compound, space group, case, theory, remark, result, observed
barium yttrium selenide (Ba₂YSe₃), P-3m1, -, r2SCAN+rVV10, -, modulus of rigidity 30.7 GPa; Young's modulus (Y) 77.4 GPa; Poisson coefficient 0.26; calculated density 5.39 g/cm³; bulk modulus under hydrostatic loading 53.3 GPa; universal anisotropy 1.6, -
copper magnesium gallium sulfide (CuMg₂GaS₄), I-4, -, r2SCAN, -, average volume per atom 21 Å3/atom, -
ZrSiTe–h-BN monolayer interface, -, -, r2SCAN+rVV10 with HSE06 band edges, -, ΦBn 3.701 eV; ΦBp 1.92 eV, -
barium strontium arsenide (BaSr₂As₂), P-3m1, T = 300 K, r2SCAN+rVV10, -, lattice thermal conductivity along the a axis within a single 100 nm grain 1.6 W/(m·K); intragranular κ_lat along the b axis (grain size 100 nm) 1.6 W/(m·K); lattice contribution to the thermal conductivity along c within one grain of size 100 nm 1.7 W/(m·K), -
La2PdPtP2, P-6m2, -, r2SCAN, -, elastic stiffness C11 206 GPa; elastic stiffness C12 100 GPa; elastic stiffness C13 74.4 GPa; elastic stiffness C33 151 GPa; elastic stiffness C44 43.3 GPa, -
VMn4Co10Si5, R-3m, -, r2SCAN, -, average volume of vanadium atoms by Bader partitioning 8.8 Å³; average volume of manganese atoms by Bader partitioning 9.5 Å³; average volume of cobalt atoms by Bader partitioning 11.3 Å³; average volume of silicon atoms by Bader partitioning 11.8 Å³, -
Rb₂MnCl₅Br, I4mm, -, SCAN+rVV10, -, calculated electronic band gap 1.2 eV, -
DyNiSn, P-62m, -, r2SCAN, -, elastic stiffness C11 181 GPa; elastic stiffness C12 57.3 GPa; elastic stiffness C13 77.5 GPa; elastic stiffness C33 149 GPa; elastic stiffness C44 71.6 GPa, -
intermetallic La₂ScAl, P4mm, -, r2SCAN, -, Fermi-level density of states 0.83 per eV per atom, -
SnTa(PO₄)₃, R3c, -, r2SCAN, -, principal EFG component Vzz at the Sn site 1.03 ×10²¹ V/m²; asymmetry parameter of the electric field gradient at Sn 0.00; principal EFG component Vzz at the Ta site 1.63 ×10²¹ V/m²; asymmetry parameter of the electric field gradient at Ta 0.00; Ta quadrupolar coupling magnitude 125 MHz; maximum tantalum nuclear quadrupole resonance (NQR) frequency 26.8 MHz, -
lithium zirconium iridium germanide (LiZrIrGe), F-43m, -, HSE06, without LO-TO splitting, maximum zone-center phonon frequency (no LO-TO splitting) 401 1/cm, -
Zr₄NbMoC₂N₂, Pmma, (001)-oriented surface, r2SCAN, -, surface energy γ 1.3 J m⁻², -
MnZr(AsO₄)₂, I-4m2, T = 300 K, r2SCAN+U, -, lattice thermal conductivity along the a axis within a single 100 nm grain 4.7 W/(m·K); intragranular κ_lat along the b axis (grain size 100 nm) 4.7 W/(m·K); lattice contribution to the thermal conductivity along c within one grain of size 100 nm 5.8 W/(m·K), -
(NH4)2TeBr6, Fm-3m, -, r2SCAN+rVV10, -, average volume of nitrogen atoms by Bader partitioning 16.5 Å³; average volume of hydrogen atoms by Bader partitioning 3.3 Å³; average volume of tellurium atoms by Bader partitioning 19.1 Å³; average volume of bromine atoms by Bader partitioning 37.0 Å³, -
IrSn on amorphous ZrO2, -, -, r2SCAN with HSE06 band edges, a learned potential made the glass; doubtful, ΦBp 3.58 eV, -
intermetallic ZrPdAl₅, P4/mmm, "Ni at the Pd position (NiPd), 1 in every 4 substituted", r2SCAN, -, substitutional energy 0.3 eV, -
MnTi(SO₄)₃, R3c, T = 300 K, r2SCAN+U, -, phonon frequency below which 50% of the heat is carried for a grain size of 100 nm 57 1/cm, -
barium uranium sulfide (BaU₂S₅), P2₁/c, -, r2SCAN, -, me* (6° from [001]) 5.6 m0; electron effective mass along the b axis 16 m0, -
manganese iron nitride (MnFe₄N₅), I4/m, -, r2SCAN, -, formation energy per atom 0.0 eV atom⁻¹, -
CsZn₄(BO₃)₃, P2/c, T = 300 K, r2SCAN, -, cutoff frequency for 50% of the phonon heat transport 41 1/cm; cutoff frequency for 90% of the phonon heat transport 108 1/cm, -
intermetallic Co₃Pt₂, Fdd2, -, r2SCAN, -, size of the spin moment per cobalt atom with spin-orbit interaction included 2.14 Bohr magnetons; size of the spin moment per platinum atom with spin-orbit interaction included 0.41 Bohr magnetons; net spin moment with SOC 6.85 μB per formula unit, -
Na(110) in contact with Hf-terminated SrHfO₃(101), -, -, r2SCAN+rVV10, this method failed a lab check: a work of adhesion's change between two substrates, reversible work per unit area to separate the interface into two free surfaces 0.820 J m⁻²; work of adhesion (limited to the metal's work of cohesion) 0.526 J m⁻²; Young's contact angle 0 deg, -
Hf4Ni3Pt, Pmm2, -, r2SCAN, -, Fermi-level density of states 0.55 per eV per atom, -
Y16MnGa15O48, Pm, -, r2SCANh, the magnetic order is undecided, magnetization M 0.1 μB/atom, -
Ba2AuIn2, C2/m, -, r2SCAN, -, "abs. cross section per particle volume (small sphere in water, 400–700 nm) 22 μm²/μm³; abs. cross section per particle volume (small sphere in water, 700–1350 nm) 8.0 μm²/μm³", -
barium magnesium orthosilicate, P6₃, n-type conduction, HSE06 + SOC, -, absolute Seebeck coefficient S(T = 900 K) at doping level N = 1e+18 cm⁻³ -544 μV/K; absolute Seebeck coefficient S(T = 900 K) at doping level N = 1e+19 cm⁻³ -348 μV/K; absolute Seebeck coefficient S(T = 900 K) at doping level N = 1e+20 cm⁻³ -164 μV/K, -
B2 RuAl, Pm-3m, -4.5% uniaxial strain along [111], PBEsol, -, average volume per atom 13 Å3/atom, unstrained RuAl (Pm-3m): volume 13.39 Å³/atom (diffraction)
Rb2PbU3O12, R-3m, -, r2SCAN, -, U–O nearest-neighbor distance 2.00 Å; Pb–O nearest-neighbor distance 2.16 Å; Rb–O nearest-neighbor distance 3.43 Å, -
KMn2Ti2O7, Imm2, -, HSE06, -, maximum absolute local magnetic moment on Mn (atomic-sphere integration) 3.75 Bohr magnetons, -
barium calcium selenide (Ba₃CaSe₄), Cmmm, T = 300 K, r2SCAN+rVV10, -, cutoff frequency for 50% of the phonon heat transport 38 1/cm; cutoff frequency for 90% of the phonon heat transport 84 1/cm, -
Ba2CdO3, P-3m1, -, optB88-vdW, -, average volume per atom 18 Å3/atom, -
intermetallic Y₄MgAu₅, P4/mmm, -, r2SCAN, -, Y 4d projected DOS at the Fermi level (states/eV per Y atom) 0.67; Au 5d projected DOS at the Fermi level (states/eV per Au atom) 0.075, -